Calculated properties

crystal; space group; theory; result; measured
NiCu7; Fm-3m; r2SCAN; "free-carrier plasma frequency 6.3 eV; Fermi-surface rms of the electron group velocity 0.76 ×10⁶ m/s; ω_log 19 meV; λ-weighted rms phonon frequency √⟨ω²⟩ 22 meV; λ⟨(ħω)²⟩ 44 meV²; phonon energy at which the cumulative electron-phonon coupling λ(ω) reaches half its total 21 meV"; -
TiAl3-type TaGa3; -; PBEsol+SOC; "free-carrier plasma frequency 2.2 eV; Fermi-surface rms of the electron group velocity 0.43 ×10⁶ m/s; total density of states at EF (spin up + spin down) 0.16 per eV per atom; Eliashberg coupling constant λ 0.15; transport e-ph coupling strength (λtr) 0.16; λtr-weighted median phonon energy 15 meV"; -
tetragonal Ta4N5; I4/m; r2SCAN; "free-carrier plasma frequency 5.3 eV; Fermi-surface rms of the electron group velocity 0.87 ×10⁶ m/s; total density of states at EF (spin up + spin down) 0.16 per eV per atom; Eliashberg coupling constant λ 1.47; transport e-ph coupling strength (λtr) 2.37; λtr-weighted median phonon energy 8.3 meV"; -
tetragonal ditantalum silicide (Ta2Si); I4/mcm; PBEsol+SOC; "free-carrier plasma frequency 2.8 eV; Fermi-surface rms of the electron group velocity 0.37 ×10⁶ m/s; total density of states at EF (spin up + spin down) 0.34 per eV per atom; Eliashberg coupling constant λ 0.26; transport e-ph coupling strength (λtr) 0.27; λtr-weighted median phonon energy 15 meV"; -
tetragonal Sc5Bi4Te; I4/m; PBEsol+SOC; "free-carrier plasma frequency 3.1 eV; Fermi-surface rms of the electron group velocity 0.53 ×10⁶ m/s; ω_log 14 meV; λ-weighted rms phonon frequency √⟨ω²⟩ 18 meV; λ⟨(ħω)²⟩ 65 meV²; phonon energy at which the cumulative electron-phonon coupling λ(ω) reaches half its total 21 meV"; -
Hf5Si3; P63/mcm; r2SCAN; "ωp (E ∥ a) 2.6 eV; ħω_p,c 3.7 eV"; -
hexagonal Nb3S4; P63/m; r2SCAN; "ωp (E ∥ a) 0.86 eV; ħω_p,c 2.7 eV"; -
tetragonal SrAuSi3; I4mm; r2SCAN; "ωp (E ∥ a) 6.0 eV; ħω_p,c 2.5 eV"; -
cubic Mn3AuN; Pm-3m; PBEsol; "Drude plasma energy ħω_p in the majority-spin channel 3.0 eV; majority-spin density of states at the Fermi level 0.27 per eV per atom; majority-spin electron–phonon coupling constant λ 0.60; transport EPC parameter in the majority spin channel 0.57; ωp for minority-spin electrons 2.1 eV; minority-spin electron-phonon coupling constant λ 0.29"; -
tetragonal RhAuZn2; P4/mmm; PBEsol+SOC; "free-carrier plasma frequency 4.5 eV; Fermi-surface rms of the electron group velocity 0.77 ×10⁶ m/s; ω_log 13 meV; λ-weighted rms phonon frequency √⟨ω²⟩ 15 meV; λ⟨(ħω)²⟩ 35 meV²; phonon energy at which the cumulative electron-phonon coupling λ(ω) reaches half its total 13 meV"; -
hexagonal BaPt; P63/mmc; PBEsol+SOC; "free-carrier plasma frequency 2.0 eV; Fermi-surface rms of the electron group velocity 0.45 ×10⁶ m/s; ω_log 7.6 meV; λ-weighted rms phonon frequency √⟨ω²⟩ 8.7 meV; λ⟨(ħω)²⟩ 9.8 meV²; phonon energy at which the cumulative electron-phonon coupling λ(ω) reaches half its total 7.4 meV"; -
Pd4Au3In; I4/mmm; PBEsol+SOC; "ωp (E ∥ a) 3.9 eV; ħω_p,c 4.1 eV"; -
cubic SrPt2; Fd-3m; r2SCAN; "free-carrier plasma frequency 4.5 eV; Fermi-surface rms of the electron group velocity 0.46 ×10⁶ m/s; ω_log 11 meV; λ-weighted rms phonon frequency √⟨ω²⟩ 11 meV; λ⟨(ħω)²⟩ 70 meV²; phonon energy at which the cumulative electron-phonon coupling λ(ω) reaches half its total 11 meV"; -
bcc iron; -; PBEsol; "Drude plasma energy ħω_p in the majority-spin channel 5.8 eV; majority-spin density of states at the Fermi level 0.69 per eV per atom; majority-spin electron–phonon coupling constant λ 0.31; transport EPC parameter in the majority spin channel 0.33; ωp for minority-spin electrons 4.0 eV; minority-spin density of states at the Fermi level 0.25 per eV per atom"; -
tetragonal TaW7; P4/mmm; r2SCAN; "free-carrier plasma frequency 6.3 eV; Fermi-surface rms of the electron group velocity 0.89 ×10⁶ m/s; ω_log 19 meV; λ-weighted rms phonon frequency √⟨ω²⟩ 20 meV; λ⟨(ħω)²⟩ 74 meV²; phonon energy at which the cumulative electron-phonon coupling λ(ω) reaches half its total 20 meV"; -
NaCl-type scandium antimonide; -; PBEsol+SOC; "free-carrier plasma frequency 3.0 eV; Fermi-surface rms of the electron group velocity 0.67 ×10⁶ m/s; ω_log 17 meV; λ-weighted rms phonon frequency √⟨ω²⟩ 22 meV; λ⟨(ħω)²⟩ 56 meV²; phonon energy at which the cumulative electron-phonon coupling λ(ω) reaches half its total 26 meV"; -
monoclinic iridium ditelluride (IrTe2); C2/m; PBEsol+SOC; "free-carrier plasma frequency 2.1 eV; Fermi-surface rms of the electron group velocity 0.47 ×10⁶ m/s; total density of states at EF (spin up + spin down) 0.17 per eV per atom; Eliashberg coupling constant λ 0.11; transport e-ph coupling strength (λtr) 0.11; λtr-weighted median phonon energy 14 meV"; IrTe2 (P-3m1): plasma energy 4.84 eV (roughly, in the basal plane, at 300 K, by optical reflectance, on a single crystal)
rhombohedral LaY2Cu2Al7; R-3m; r2SCAN; "free-carrier plasma frequency 3.8 eV; Fermi-surface rms of the electron group velocity 0.48 ×10⁶ m/s; total density of states at EF (spin up + spin down) 0.45 per eV per atom; Eliashberg coupling constant λ 0.29; transport e-ph coupling strength (λtr) 0.30; λtr-weighted median phonon energy 19 meV"; -
orthorhombic NiPtCuGa; Pmmm; r2SCAN; "free-carrier plasma frequency 4.1 eV; Fermi-surface rms of the electron group velocity 0.55 ×10⁶ m/s; ω_log 14 meV; λ-weighted rms phonon frequency √⟨ω²⟩ 16 meV; λ⟨(ħω)²⟩ 44 meV²; phonon energy at which the cumulative electron-phonon coupling λ(ω) reaches half its total 14 meV"; -
tetragonal Sc5Sb4Te; I4/m; r2SCAN; "free-carrier plasma frequency 3.2 eV; Fermi-surface rms of the electron group velocity 0.61 ×10⁶ m/s; ω_log 19 meV; λ-weighted rms phonon frequency √⟨ω²⟩ 22 meV; λ⟨(ħω)²⟩ 67 meV²; phonon energy at which the cumulative electron-phonon coupling λ(ω) reaches half its total 24 meV"; -
ZrRu2; P63/mmc; r2SCAN; "ωp (E ∥ a) 2.6 eV; ħω_p,c 3.4 eV"; -
D022 HfAl3; I4/mmm; PBEsol+SOC; "free-carrier plasma frequency 4.8 eV; Fermi-surface rms of the electron group velocity 0.69 ×10⁶ m/s; total density of states at EF (spin up + spin down) 0.31 per eV per atom; Eliashberg coupling constant λ 0.20; transport e-ph coupling strength (λtr) 0.21; λtr-weighted median phonon energy 24 meV"; -
marcasite-type ruthenium dinitride; -; r2SCAN; "ωp (E ∥ a) 4.7 eV; b-axis plasma energy 3.9 eV; ħω_p,c 3.3 eV"; -
CuAl; C2/m; r2SCAN; "free-carrier plasma frequency 6.5 eV; Fermi-surface rms of the electron group velocity 0.96 ×10⁶ m/s; total density of states at EF (spin up + spin down) 0.23 per eV per atom; Eliashberg coupling constant λ 0.24; transport e-ph coupling strength (λtr) 0.27; λtr-weighted median phonon energy 17 meV"; -